Simulation summary

Crystal, Space group, Case, Method, Remark, Result, experimental value
Fe3TiSn2P6O24, R3, -, r2SCAN+U, -, heat capacity C_v at 50 K 115 J/(mol K); heat capacity C_v at 100 K 263 J/(mol K); heat capacity C_v at 200 K 472 J/(mol K); heat capacity C_v at 298 K 601 J/(mol K); heat capacity C_v at 600 K 781 J/(mol K); heat capacity C_v at 1000 K 850 J/(mol K), -
AgZr2C, Cmcm, -, DFT (r2SCAN), -, E_hull 2 meV per atom; cohesive energy per atom 6.05 eV per atom; electronic DOS g(E_F) 0.66 per eV per atom; band-structure Sommerfeld coefficient γ_band 6.20 mJ/(mol K²); theoretical density 7.44 g/cc, -
Al2Co5Ti3, P4/mmm, -1.2% biaxial strain in the (001) plane, PBEsol+DMFT, -, electronic specific-heat coefficient γ 42.26 mJ/(mol K²), -
Ga9Zn2La3, Immm, -, DFT (r2SCAN), -, E_hull 61 meV per atom; cohesive energy per atom 3.43 eV per atom; electronic DOS g(E_F) 0.31 per eV per atom; band-structure Sommerfeld coefficient γ_band 10.1 mJ/(mol K²); theoretical density 6.90 g/cc, -
BaLaRu2Ge2, P4mm, -, DFT (r2SCAN), -, E_hull 40 meV per atom; cohesive energy per atom 5.00 eV per atom; electronic DOS g(E_F) 0.61 per eV per atom; band-structure Sommerfeld coefficient γ_band 8.64 mJ/(mol K²); theoretical density 6.95 g/cc, -
NbAs, I41md, -, PBEsol+DMFT, -, electronic specific-heat coefficient γ 0.304 mJ/(mol K²), "Sommerfeld coefficient 0.09 mJ/(mol K²) (below 7 K, by thermal relaxation calorimetry, on three single crystals together)"
Zn2Pd2La4BC, I4/mmm, -2.4% uniaxial strain along [100], PBEsol+DMFT, -, electronic specific-heat coefficient γ 14.45 mJ/(mol K²), -
ordered Hf0.5Ti0.5Nb2, P-1, -, DFT (r2SCAN), -, E_hull 65 meV per atom; cohesive energy per atom 6.07 eV per atom; electronic DOS g(E_F) 1.32 per eV per atom; band-structure Sommerfeld coefficient γ_band 9.33 mJ/(mol K²); theoretical density 8.91 g/cc; heat of formation with spin-orbit effects included 0.058 eV per atom, -
AlGa3Ir2Ca2, Cm, -, DFT (r2SCAN), -, E_hull 84 meV per atom; cohesive energy per atom 4.51 eV per atom; electronic DOS g(E_F) 0.47 per eV per atom; band-structure Sommerfeld coefficient γ_band 8.96 mJ/(mol K²); theoretical density 7.46 g/cc; heat of formation with spin-orbit effects included -0.681 eV per atom, -
melt-quenched amorphous Ge34As26Te9Se31 (at.%), -, -, r2SCAN+rVV10, a learned potential made the glass, vibrational entropy (300 K) 4.80 k_B per atom; E_ZPE 26.9 meV per atom, -
K3BS3, P21/c, -, r2SCAN+rVV10, -, lattice vibrational entropy at 50 K 31.5 J/(mol K); lattice vibrational entropy at 100 K 88.2 J/(mol K); lattice vibrational entropy at 200 K 173.6 J/(mol K); lattice vibrational entropy at 298 K 231.7 J/(mol K); lattice vibrational entropy at 600 K 343.7 J/(mol K); lattice vibrational entropy at 1000 K 430.5 J/(mol K), -
Ti3CoIr2, Cmmm, -, DFT (r2SCAN), -, E_hull 19 meV per atom; cohesive energy per atom 6.29 eV per atom; electronic DOS g(E_F) 0.41 per eV per atom; band-structure Sommerfeld coefficient γ_band 5.88 mJ/(mol K²); theoretical density 11.28 g/cc; heat of formation with spin-orbit effects included -0.786 eV per atom, -
RuMnSrGe2, I-4m2, -, DFT (r2SCAN), -, E_hull 33 meV per atom; cohesive energy per atom 4.32 eV per atom; electronic DOS g(E_F) 0.39 per eV per atom; band-structure Sommerfeld coefficient γ_band 4.65 mJ/(mol K²); theoretical density 6.70 g/cc, -
Zn2PtSc3, P-3m1, element: Pt, "r2SCAN, harmonic", -, "ratio of upper to lower edge energy of the lowest-energy phonon gap with the r2SCAN meta-GGA (taken as 1 if gapless) 1.05; zero-point energy (r2SCAN) 28.0 meV per atom; vib. entropy (298 K, r2SCAN) 221.4 J/(mol K); mean vibration frequency of platinum atoms with the r²SCAN meta-GGA 66 cm⁻¹; average force constant of the Pt atoms from the r2SCAN meta-GGA 57 N/m; one-dimensional root-mean-square displacement of platinum at 0 K from r2SCAN 0.0384 Å", -
Gd2VO8As, I-4m2, -, DFT (r2SCAN), -, heat capacity C_v at 50 K 38 J/(mol K); heat capacity C_v at 100 K 104 J/(mol K); heat capacity C_v at 200 K 182 J/(mol K); heat capacity C_v at 298 K 223 J/(mol K); heat capacity C_v at 600 K 272 J/(mol K); heat capacity C_v at 1000 K 289 J/(mol K), -
AlMn2B2 MAB phase, -, -, PBEsol+DMFT, -, electronic specific-heat coefficient γ 17.170 mJ/(mol K²), -
Zr2AuAl2, P4/mbm, -, DFT (r2SCAN), -, E_hull 7 meV per atom; cohesive energy per atom 5.04 eV per atom; electronic DOS g(E_F) 0.27 per eV per atom; band-structure Sommerfeld coefficient γ_band 3.20 mJ/(mol K²); theoretical density 7.66 g/cc; heat of formation with spin-orbit effects included -0.658 eV per atom, -
PdLaSi, Fdd2, -, PBEsol+DMFT, -, electronic specific-heat coefficient γ 3.963 mJ/(mol K²), -
Al2GaZnAg, P21/m, -, DFT (r2SCAN), -, E_hull 93 meV per atom; cohesive energy per atom 2.80 eV per atom; electronic DOS g(E_F) 0.28 per eV per atom; band-structure Sommerfeld coefficient γ_band 3.25 mJ/(mol K²); theoretical density 5.84 g/cc, -
ZnMg6Sb, Amm2, -, DFT (r2SCAN), -, E_hull 141 meV per atom; cohesive energy per atom 1.84 eV per atom; electronic DOS g(E_F) 0.31 per eV per atom; band-structure Sommerfeld coefficient γ_band 5.76 mJ/(mol K²); theoretical density 3.20 g/cc; heat of formation with spin-orbit effects included -0.051 eV per atom, -
IrFe4V, C2/m, -, DFT (r2SCAN), -, E_hull 32 meV per atom; cohesive energy per atom 5.25 eV per atom; electronic DOS g(E_F) 0.56 per eV per atom; band-structure Sommerfeld coefficient γ_band 7.92 mJ/(mol K²); theoretical density 10.26 g/cc; heat of formation with spin-orbit effects included -0.178 eV per atom, -
RuNi3Y2Si4, P-4m2, -, DFT (r2SCAN), -, E_hull 0.0 meV per atom; cohesive energy per atom 5.62 eV per atom; electronic DOS g(E_F) 0.32 per eV per atom; band-structure Sommerfeld coefficient γ_band 7.6 mJ/(mol K²); theoretical density 6.27 g/cc, -
ZnPt3SrB, P6/mmm, -, DFT (r2SCAN), -, E_hull 0.0 meV per atom; cohesive energy per atom 5.23 eV per atom; electronic DOS g(E_F) 0.28 per eV per atom; band-structure Sommerfeld coefficient γ_band 4.02 mJ/(mol K²); theoretical density 12.67 g/cc; heat of formation with spin-orbit effects included -0.783 eV per atom, -
NiLa3Ge2, Pnma, -, DFT (r2SCAN), -, E_hull 2 meV per atom; cohesive energy per atom 4.85 eV per atom; electronic DOS g(E_F) 0.37 per eV per atom; band-structure Sommerfeld coefficient γ_band 5.28 mJ/(mol K²); theoretical density 6.52 g/cc, -
Ti5Si, P-62m, -, DFT (r2SCAN), -, E_hull 103 meV per atom; cohesive energy per atom 4.94 eV per atom; electronic DOS g(E_F) 1.04 per eV per atom; band-structure Sommerfeld coefficient γ_band 14.70 mJ/(mol K²); theoretical density 4.58 g/cc, -
MgF2, Pbcn, -, "a learned potential, harmonic, at constant volume, without any electrons' part, on a structure that the potential relaxed and DFT didn't", -, harmonic vibrational heat capacity at T = 298 K using a machine-learning force field (MLFF) 59.4 J/(mol K), "MgF2 (sellaite, P42/mnm): heat capacity 61.54 J/(mol K) (298 K)"
CoSrSi, P4/nmm, -, "r2SCAN+rVV10, harmonic", -, "ratio of upper to lower edge energy of the lowest-energy phonon gap with the r2SCAN meta-GGA (taken as 1 if gapless) 1.37; zero-point energy (r2SCAN) 41.2 meV per atom; vib. entropy (298 K, r2SCAN) 86.1 J/(mol K)", -
MgBaSbF, P4/nmm, -, r2SCAN+rVV10, -, heat capacity C_v at 50 K 33.2 J/(mol K); heat capacity C_v at 100 K 65.2 J/(mol K); heat capacity C_v at 200 K 88.0 J/(mol K); heat capacity C_v at 298 K 94.0 J/(mol K); heat capacity C_v at 600 K 98.4 J/(mol K); heat capacity C_v at 1000 K 99.2 J/(mol K), -
Fe2CdSiP, I4mm, -, PBEsol+DMFT, -, electronic specific-heat coefficient γ 18.705 mJ/(mol K²), -
SnAl5Ca5, P-6m2, -, DFT (r2SCAN), -, E_hull 26 meV per atom; cohesive energy per atom 3.31 eV per atom; electronic DOS g(E_F) 0.37 per eV per atom; band-structure Sommerfeld coefficient γ_band 9.7 mJ/(mol K²); theoretical density 2.71 g/cc; heat of formation with spin-orbit effects included -0.434 eV per atom, -
TaCr2Hg2Se6, C2/m, -, r2SCAN+rVV10, -, E_hull 100 meV per atom; cohesive energy per atom 3.65 eV per atom; electronic DOS g(E_F) 0.35 per eV per atom; band-structure Sommerfeld coefficient γ_band 9.0 mJ/(mol K²); theoretical density 7.19 g/cc; heat of formation with spin-orbit effects included -0.588 eV per atom, -
ZrZnBi2O6, Cc, -, "PET-MAD, harmonic, at constant volume, on a structure that the potential relaxed and DFT didn't", -, harmonic vibrational heat capacity at T = 298 K using a machine-learning force field (MLFF) 206 J/(mol K), -